Simulation summary

| compound | space group | case | method | incompressibility [GPa] | experiment |
|---|---|---|---|---|---|
| FeGa2Se4 | P-42m | - | r2SCAN+rVV10 | 50 | - |
| tetragonal Si₂GeSn | P4̄m2 | - | DFT-PBEsol | 70 | - |
| cubic barium stannate | - | - | PET-OMAD-S (machine-learned potential) | 146 | bulk modulus 178 GPa (cubic perovskite, powder, high-pressure x-ray diffraction) |
| hexagonal AlHfC₂ | P6̄m2 | - | PET-OMat-S (machine-learned potential) | 166 | - |
| HfNbCN | P3m1 | - | DFT-PBEsol | 291 | - |
| HfZrGe2O8 | C222 | - | DFT-PBE | 168 | - |
| tetragonal Hf₄CN₂ | I4/mmm | - | PET-MAD-S 1.6 (machine-learned potential) | 191 | - |
| MgCdSe2 | P-4m2 | - | PET-MAD-S 1.6 (machine-learned potential) | 48 | - |
| zinc-blende cadmium sulfide | - | - | DFT-PBE | 54 | CdS (wurtzite, P63mc): bulk modulus 62.7 GPa |
| SmIr2B | P6222 | - | DFT-PBE | 184 | - |
| orthorhombic VWN₂ | Imm2 | - | DFT-r2SCAN | 379 | - |
| rhombohedral AlBNSb | R3m | - | PET-OMAD-S (machine-learned potential) | 123 | - |
| Li5Nd4LuSe2S8 | R-3m | - | DFT-r2SCAN | 46 | - |
| Mo2SiS | Imm2 | no spin | DFT-PBE | 199 | - |
| half-Heusler TiPdGe | - | - | DFT (LDA) | 162 | - |
| BaPd | Cmcm | - | DFT-PBEsol | 35 | - |
| Hf2TiC2N | P3m1 | - | DFT-PBEsol | 259 | - |
| Y3Al3Cr2O12 | Ia-3d | - | r2SCAN+U | 183 | - |
| rhombohedral YRh₃ | R3̄m | - | DFT-PBE | 166 | - |
| tetragonal Si₂GeC | P4̄m2 | - | DFT-PBE | 113 | - |
| cubic sodium | Im3̄m | at 6 GPa | DFT (LDA) | 29 | Na (Im-3m) at ambient pressure: bulk modulus 7 GPa |
| tetragonal BaSrO₂ | P4/mmm | - | DFT-PBEsol | 84 | - |
| Sc2V2AlGaAs2 | Pm | 1 + 1 superlattice | PET-OMAD-S (machine-learned potential) | 115 | - |
| tetragonal Pb₂MgSe₂Te | I4/mmm | - | PET-MAD-S 1.6 (machine-learned potential) | 48 | - |